DFT results

| crystal | symmetry | theory | result | lab value |
|---|---|---|---|---|
| Cs₄GeSi₂Te₆ | P1 | r2SCAN | formation energy -0.75 eV/atom | - |
| hcp Hf | P63/mmc | PBEsol | density of states within about 0.2 eV of the Fermi level 0.795 states/eV per atom; mean Fermi velocity 3.948 10⁵ m/s; shear modulus (Hill average) 56.19 GPa; Young's modulus (Hill average) 145.0 GPa; elastic constant C11 190.0 GPa; elastic constant C12 76.62 GPa | shear modulus = 54.7 GPa (298 K, ultrasonic interferometry), Young's modulus = 138 GPa (hcp), C11 = 181 GPa (hcp, single crystal), C12 = 75.7 GPa (hcp, single crystal, 173 K, contains 4.1 mass% Zr) |
| AlSbO₃ | R-3 | G0W0@r2SCAN, before the exciton | calculated band gap by G0W0, before the exciton 4.98 eV | - |
| CoTiF₆ | R-3 | r2SCAN+U | largest atomic moment 2.65 μB; magnetisation 0.00 T; lead of parallel spins over the best other order -1 meV per magnetic atom | - |